First-principles data

## Mn5FeAl3 in Fmm2, #42
PET-OMat-S (machine-learned potential) results
volume: 11.5 Å^3/atom

## Au12As in R-3, #148
r2SCAN results
volume: 17.7 Å^3/atom

## FeTiAsSe2 in C2/m, #12
r2SCAN+rVV10 results
volume: 18.8 Å^3/atom

## rubidium calcium fluoride (RbCaF3) in Pm-3m, #221
r2SCAN results
volume: 17.7 Å^3/atom
expt.: volume = 17.56 Å³/atom (diffraction)

## BiSF in P4/nmm, #129
r2SCAN results
volume: 17.9 Å^3/atom

## SrMg2Ti2O7 in Imm2, #44, at 8 GPa
PBEsol results
volume: 10.5 Å^3/atom

## Y3Co7B2 in P63/mmc
r2SCAN results
volume: 13.2 Å^3/atom

## Mn4ZnC2P in P-6m2, #187
r2SCAN results
volume: 11.0 Å^3/atom

## wolframite-type indium niobate
r2SCAN results
volume: 12.1 Å^3/atom
expt.: volume = 11.96 Å³/atom (diffraction)

## NaSbSe2 in C2/c, #15
r2SCAN+rVV10 results
volume: 26.5 Å^3/atom

## cadmium tin phosphide chalcopyrite
AM05 results
volume: 25.2 Å^3/atom

## RuPtO4 in Cmmm, +1.2% biaxial strain in the (001) plane
PBEsol results
volume: 10.7 Å^3/atom

## Ca2PtAuP2 in P-6m2, #187, +1.5% biaxial strain in the (001) plane
optPBE-vdW results
volume: 21.3 Å^3/atom

## AgGa4Al5 in C2/m
r2SCAN results
volume: 16.5 Å^3/atom

## titanium orthosilicate (TiSiO4) in Pmmm, #47
PET-OMat-S (machine-learned potential) results
volume: 9.4 Å^3/atom

## Y2RuMg in P4/mmm, #123
LDA results
volume: 22.5 Å^3/atom